DFT results

Ni₃PdSi₄(0 1 0) slab (P2₁/m, No. 11), 8.5 Å film | GGA-PBE | density of states within about 0.2 eV of the Fermi level: 0.390 states/eV per atom
Ba₂O₆SnZr (Fm-3m, No. 225) | HSEsol | computed least direct gap: 6.23 eV | computed band gap with spin-orbit coupling: 6.18 eV | density: 6.88 g/cm³ | energy above competing phases: -11 meV/atom; vs experiment: BaZr0.5Sn0.5O3 (alloy, Pm-3m): band gap = 4.2 eV (UV-vis diffuse reflectance at room temperature)
Sr3CaMg2As4 (Cm) | r2SCAN+rVV10 | magnetic moment: 0.00 μB per atom
NiPtAg2Ru4 (P4/mmm) | PET-OMat-S (machine-learned potential) | lowest optical phonon at the zone centre (negative if imaginary): -100.3 cm⁻¹
Al2PAs (R-3m) | MACE-MPA-0 (machine-learned potential) | lowest optical phonon at the zone centre (negative if imaginary): 113.8 cm⁻¹
ReMn2B6 (Cmcm) | GGA-PBE | density: 8.07 g/cm³ | energy above competing phases: 29 meV/atom | cohesive energy: 6.27 eV/atom | states at Fermi level: 0.25 per eV per atom
In2O3 (R3m) | GGA-PBEsol (remark: doubtful) | static dielectric constant: 16.9
Br₅NaPb₂ (I4/mcm, No. 140) | r2SCAN, of the electrons alone, at long wavelengths | birefringence: 0.223 | refractive index: 2.191
MgO₃Ti₂ (R-3m, No. 166) | r²SCAN | formation energy: -2.78 eV per atom
GeO₆Th₂ (C2/c, No. 15) | r²SCAN | formation energy: -3.37 eV per atom
BLiNi (Cmcm, No. 63), no spin | r²SCAN | formation energy: -0.14 eV per atom
tetragonal F₂HK | GGA-PBE | volume: 14.2 Å³ per atom; vs experiment: volume = 13.68 Å³/atom (diffraction)